mBJ predicts that Ta2SeI6 in P-1, triclinic has a calculated excess of the least direct gap over the band gap in mBJ of 0.15 eV. PBE0@PBE predicts that zircon-type hafnium silicate has a calculated smallest direct gap of 8.640 eV. GW (G0W0 from PBE) predicts that antifluorite lithium selenide (at 6 GPa) has a calculated band gap of 4.24 eV. HSE06 gives Ruddlesden-Popper Ba2ZrO4 a magnetic moment of 0.00 μB per atom. PBEsol gives PtCu in Pmmn an electron-phonon coupling constant λ of 0.275 and an electrons' mean free path at 300 K of 11.87 nm. r2SCAN predicts that PbCuO2 in Imma has a largest altermagnetic splitting of 0.21 eV, a mean altermagnetic splitting of 0.039 eV and a lead of the best altermagnetic order over the best other of 13.8 meV per magnetic atom. r2SCAN+D4 predicts that SbCCl9 in R3, rhombohedral has a density of 2.31 g/cm³ and an energy above competing phases of 33 meV/atom. r2SCAN+rVV10 predicts that MoCoB in Pnma, orthorhombic has a density of 9.16 g/cm³, an energy above competing phases of 2 meV/atom, a cohesive energy of 6.16 eV/atom and a states at Fermi level of 0.26 per eV per atom. r2SCAN gives the (100) surface of FeNiSi2 in P21 (no spin) a work function of 4.62 eV. PBEsol predicts that Er2NiSb2 in R3m has a density of 9.05 g/cm³ and a states at Fermi level of 0.18 per eV per atom. VASP (PBEsol) predicts that CuGaSe2:Zn (N_Zn = 10^19 cm⁻³, T_growth = 800 °C, anion share = 1, Cu share = 1) has an acceptor level of 0.0408 eV and a supersaturation of -0.603 eV. PET-MAD-S 1.6 (machine-learned potential) gives ordered ZnTe0.25S0.25Se0.5 in P3m1, trigonal (3 + 3 superlattice) a volume of 23.3 Å³ per atom. optB88-vdW gives TaSiC2 in R3m, rhombohedral a density of states within about 0.2 eV of the Fermi level of 0.389 states/eV per atom and a mean Fermi velocity of 3.690 10⁵ m/s. PBE+D3(BJ) predicts that ordered W0.5Mo0.5S2 in P-6m2, hexagonal has a calculated smallest direct gap of 1.545 eV. Experimentally, W0.5Mo0.5S2 (alloy, P63/mmc) has a smallest direct gap of 1.85 eV (photoluminescence). optB88-vdW predicts that rock-salt TiC in Fm-3m has a density of states within about 0.4 eV of the Fermi level of 0.165 states/eV per atom, a Drude plasma energy (mean over directions) of 3.496 eV and a resistivity times mean free path, ρλ (mean over directions) of 24.34 10⁻¹⁶ Ω m². r2SCAN+U predicts that Li2CrO3 in C2/c has a density of 3.19 g/cm³ and an energy above competing phases of 3 meV/atom.